DFT results

RuInBa2O6 (#225)
functional: r²SCAN+SOC
magnetocrystalline anisotropy constant: 0.14 MJ/m³
E_MCA: 0.12 meV per magnetic atom

Mg3BN3 (#123)
functional: OFR2
atomic volume: 10.6 Å3/atom
experiment: Mg3BN3 (P63/mmc): volume = 12.46 Å³/atom (diffraction)

RuNbP (#62), electron transport
functional: HSE06+SOC
thermopower at 300 K for a doping level of 1e+18 cm⁻³: -4 uV/K
thermopower at 300 K for a doping level of 1e+19 cm⁻³: -4 uV/K
thermopower at 300 K for a doping level of 1e+20 cm⁻³: -4 uV/K
thermopower at 300 K for a doping level of 1e+21 cm⁻³: -5 uV/K

Co3CrHf2 (#166)
functional: r²SCAN
avg. spin mag. moment per Cr (own + induced): 2.08 μB
avg. spin mag. moment per Co (own + induced): 1.07 μB

AuIrMg4La2 (#38)
functional: r²SCAN
bandgap calculated with spin–orbit coupling (SOC): 0.00 eV

Y5RuRh4H30 (C2/m), double counting: fixed, bands: pbesol, kelvin: 600
functional: PBEsol+DMFT at 600 K with a fixed double counting, paramagnetic
DMFT spectral gap in the paramagnetic state: 0.0 eV
largest dynamically screened local magnetic moment along a single axis in the paramagnetic phase (DMFT): 0.80 μB
largest DMFT instantaneous local moment m_inst along the spin quantisation axis: 1.49 μB

Sc2Pd3Ag4 (C2/m)
functional: r²SCAN
minimum Sc–Pd interatomic distance: 2.72 angstrom
Ag–Ag nearest-neighbor distance: 2.78 angstrom
minimum Pd–Ag interatomic distance: 2.81 angstrom

Co5NiSe8 (#216)
functional: HSE06
theoretical E_gap: 0.00 eV

Sc4Ge2O (#139)
functional: r²SCAN
root-mean-square displacement of Sc along one axis at 0 K: 0.049 angstrom
root-mean-square displacement of Ge along one axis at 0 K: 0.042 angstrom
root-mean-square displacement of O along one axis at 0 K: 0.063 angstrom

MnNa3H6 (#148), -2.4% biaxial strain in the (11-20) plane
functional: r²SCAN
lowest ω_opt(Γ) (< 0 if imaginary): 103.9 cm^-1

MoHfGaO6 (#102)
functional: r²SCAN+U
gallium 4s occupation number per atom: 0.5
DOS-weighted average of E − E_VBM over occupied Ga 4s states: -6.43 eV
gallium 4p occupation number per atom: 0.7
DOS-weighted average of E − E_VBM over occupied Ga 4p states: -4.65 eV
hafnium 5d occupation number per atom: 1.6
DOS-weighted average of E − E_VBM over occupied Hf 5d states: -4.00 eV

8H hexagonal MnBaO3, at 300 K
functional: r²SCAN+U
a-axis lattice thermal conductivity: 3.7 W m-1 K-1
LTC along the b-axis: 3.7 W m-1 K-1
κL,c: 4.8 W m-1 K-1

Ga3Y2Ge (#25)
functional: r²SCAN
real part of the dielectric function at 633 nm: 3.5
imaginary part of the dielectric function at 633 nm: 32

RhTi7 (#71), (100)-oriented surface, 7.7 Å film
functional: HSE06
average DOS within approximately ±0.2 eV of the Fermi level: 0.702 states/eV per atom

hexagonal Ti2AlN(0001) deposited on orthorhombic Ba3P4(010)
functional: r²SCAN+rVV10
minimum atom–atom distance between film and substrate: 2.43 angstrom
interface dipole potential: 1.97 eV

V3SrO7 (#59)
functional: HSE06, on the structure from r²SCAN+U, of the electrons alone, at long wavelengths
optical refractive index: 1.870
Δn: 0.035